1. orthorhombic antiperovskite Ca3GeO (Pnma): HSE06 with spin–orbit coupling undoped thermopower at 900 K with ∇T along c 22 μV K⁻¹
2. Y4O3N2 (Cmcm): HSE06 theoretical minimum direct energy gap 2.63 eV, theoretical SOC-corrected band gap 2.23 eV
3. ZnSc2VO6 (P1): HSE06 maximum absolute local magnetic moment on V (atomic-sphere integration) 0.75 μ_B
4. K2AsH (Cmcm): r2SCAN+rVV10 hole effective mass along [010] 1.6 m₀, m_h* (∥ c) 7.7 m₀, hole eff. mass (a direction) 8.3 m₀
5. Ba2Zn3Ge5 (Ibam): r2SCAN plasma frequency ω_p 4.08 eV, root-mean-square Fermi velocity 7.24 ×10⁵ m/s, interconnect figure of merit ρλ 22.9 ×10⁻¹⁶ Ω m², min. plasma freq. 1.78 eV, maximum plasma frequency 5.16 eV, resistivity–mean free path product along the best axis 14.6 ×10⁻¹⁶ Ω m²
6. scheelite-type barium molybdate: r2SCAN+U mean atomic volume 16.8 Å³/atom; vs experiment: volume 16.67 Å³/atom (298 K, diffraction)
7. amorphous Al2O3-doped SiO2 (3.1 mol% Al2O3): r2SCAN+rVV10 (remark: a learned potential made the glass; the cells have voids) κ_min (Cahill-Pohl, 300 K) 1.1 W/m·K, Cahill-Pohl lower limit to the thermal conductivity at high T 1.2 W/m·K, longitudinal sound velocity v_l 6.10 km/s, shear wave speed 3.65 km/s
8. Zr2FePdSb2 (I-42d): r2SCAN shifted to the HSE06 gap real part of the refractive index at 589 nm with the electric field perpendicular to c 6.23, real part of the refractive index for E ∥ c at 589 nm 6.30
9. MgWFe4 (F-43m): r2SCAN elastic constant C11 256 GPa, elastic constant C12 102 GPa, elastic constant C44 113 GPa
10. aluminum antimonide (P42/mnm), for T = 300 K: r2SCAN+rVV10 cubic-to-harmonic force ratio in percent at classical thermal displacements 18, four-phonon scattering as a percentage of all scattering of heat-carrying phonons 12, wave-like tunneling share of κ_L in percent 0.00
11. Fe2Pd7 (Fmmm): r2SCAN incompressibility 180 GPa
12. BaPdInGe2 (I4mm): r2SCAN volume-specific absorption cross-section σ_abs/V of a small sphere in H₂O (400–700 nm) 23 μm²/μm³, volume-specific absorption cross-section σ_abs/V of a small sphere in H₂O (700–1350 nm) 5.2 μm²/μm³
13. Pt12AgSb3 (P4/mmm): r2SCAN 5d-projected local density of states at the Fermi level per eV per platinum atom 0.47, 4d-projected local density of states at the Fermi level per eV per silver atom 0.037, 5s-projected local density of states at the Fermi level per eV per antimony atom 0.013, 5p-projected local density of states at the Fermi level per eV per antimony atom 0.13
14. Sr2WMoO8 (I-4): r2SCAN net magnetization 0.00 μB per atom
15. Hf2GaAl (Amm2): r2SCAN unscreened Drude ħω_p 5.10 eV, minimum Drude plasma frequency over polarization directions 3.82 eV, lowest volume plasmon energy E_p 17.09 eV, solar absorptance α_s (opaque) 47 %, light transmittance τ_v of a 10 nm layer 30 %, hyperbolic bandwidth 0.00 eV
16. Ni2In-type MnPtGa: r2SCAN rms displacement of Mn along c at 298 K 0.076 Å, rms displacement of Mn perpendicular to c at 298 K 0.092 Å, rms displacement of Pt along c at 298 K 0.094 Å, rms displacement of Pt perpendicular to c at 298 K 0.078 Å, rms displacement of Ga along c at 298 K 0.119 Å, rms displacement of Ga perpendicular to c at 298 K 0.078 Å
17. Y4Fe3Al16 (P4/mmm): r2SCAN average partial charge on yttrium by Bader partitioning 1.38 e, average partial charge on iron by Bader partitioning -3.05 e, average partial charge on aluminum by Bader partitioning 0.23 e
18. MgVSn4 (I4/mcm): r2SCAN with spin–orbit coupling magneto-crystalline anisotropy energy density K_MCA 1.77 MJ/m³, MAE 1.5 meV per magnetic atom, magnetocrystalline anisotropy field μ₀H_A 20 T, κ (magnetic hardness) 6.54, upper limit of the energy product 10 kJ/m³, spin-only saturation magnetization μ₀M_s 0.23 T
19. Li5NCl2 (R-3m): r2SCAN specific heat at constant volume at 298 K 1.36 J/(g K)
20. BaV13O18 (P-1): r2SCAN+U K/G 1.81, compressional wave velocity 7.24 km/s, shear wave velocity 4.09 km/s, Debye sound velocity v_D 4.55 km/s, T_D 613 K, glass limit of κ_lat 1.8 W/m·K
21. TiPtS2Se2 (P-3m1), pressure: 3 GPa: BEEF-vdW D(E) averaged from about 0.2 eV below to about 0.2 eV above E_F 0.206 states/eV per atom
22. CuScSb2S5 (Cmc21): r2SCAN+rVV10 average partial charge on copper by Bader partitioning 0.51 e, average partial charge on scandium by Bader partitioning 1.84 e, average partial charge on antimony by Bader partitioning 1.27 e, average partial charge on sulfur by Bader partitioning -0.98 e
23. Au5Zn3 (P4/mmm): r2SCAN plasma frequency ω_p 7.78 eV, root-mean-square Fermi velocity 12.6 ×10⁵ m/s, interconnect figure of merit ρλ 10.6 ×10⁻¹⁶ Ω m², min. plasma freq. 6.69 eV, maximum plasma frequency 8.27 eV, resistivity–mean free path product along the best axis 9.42 ×10⁻¹⁶ Ω m²
24. Sn2PtS4Se2 (P3m1): r2SCAN+D3(BJ) CBM effective mass 0.49 m₀
25. gallium vanadate (Pnc2): PET-OMAD-S (machine-learned potential) incompressibility 185 GPa
26. Sr10Mg2Fe3Mo5O30 (P-1): r2SCAN+U n(Fe 3d) per atom summed over filled states 5.7, mean energy of the filled iron 3d states measured from the valence band edge -6.91 eV, n(Mo 4d) per atom summed over filled states 3.4, mean energy of the filled molybdenum 4d states measured from the valence band edge -5.69 eV, n(O 2p) per atom summed over filled states 5.1, mean energy of the filled oxygen 2p states measured from the valence band edge -3.92 eV
27. Ba2Mg2As2O (I4/mmm): LDA CBM effective mass 0.15 m₀
28. Sc2RhGeSi (C2/m): r2SCAN n(Ge 4p) per atom summed over filled states 3.2, mean energy of the filled germanium 4p states measured from the Fermi level -2.86 eV, n(Si 3p) per atom summed over filled states 3.0, mean energy of the filled silicon 3p states measured from the Fermi level -3.73 eV
29. LiCe2NiS5 (Cmc21): HSE06 theoretical energy gap 0.13 eV
30. ordered Hf0.5Zr0.5S2 (C2/c): rVV10 frequency of the lowest Γ-point optical mode (negative values denote imaginary frequencies) 53.24 cm-1
31. CsTa3O6(SeO3)2 (P-3m1), N dopant on an O site, Wyckoff site 6i, x = 0.49, y = 0.51, z = 0.82: r2SCAN with HSE06 band edges (remark: further charges may be stable) ZPL (e⁻ capture at q = 0) 2.59 eV, Franck–Condon relaxation energy on electron trapping by the 0 charge state 1.27 eV, mean phonon energy E_ph for capture of an electron by the 0 charge state 58 meV, S (Huang–Rhys, lower bound) for e⁻ capture at q = 0 21.8, classical barrier height E_b for radiationless electron capture at defect charge 0 0.34 eV, emission peak energy for radiative electron capture in charge state 0 1.32 eV
32. RbAg2SbS4 (I-42m): r2SCAN+rVV10 electron effective mass in the ab plane 0.25 m₀, m_e* along c 0.32 m₀